First-principles data

formula & space group & case & method & DFT-LDA atomic volume [Å³/atom] & LDA formation energy [eV/atom] & measured \\
\hline
monoclinic Ba$_2$Pt$_3$O$_8$ & C2/m & compare: mixture & DFT (LDA) & 14.70 & -1.590 & - \\
rhombohedral Co$_2$(CN$_2$)$_3$ & R$\bar{3}$c & compare: elements & DFT (LDA) & 9.14 & 0.018 & - \\
orthorhombic Sr(OH)F·H$_2$O & Pmc2$_1$ & compare: mixture & DFT (LDA) & 9.25 & -2.201 & - \\
orthorhombic ZrSe$_2$S & Pnma & compare: elements & DFT (LDA) & 21.19 & -1.199 & - \\
tetragonal LiF & P4$_2$/mnm & compare: structure & DFT (LDA) & 9.68 & -3.120 & LiF (Fm-3m): volume = 8.17 Å³/atom (diffraction), formation enthalpy = -611.7 kJ/mol, or -3.17 eV/atom (298 K) \\
La3Au3Sb4 & I-43d & compare: mixture & DFT (LDA) & 24.97 & -1.001 & - \\
NaIn2PS2 & I-4m2 & compare: mixture & DFT (LDA) & 25.34 & -0.632 & - \\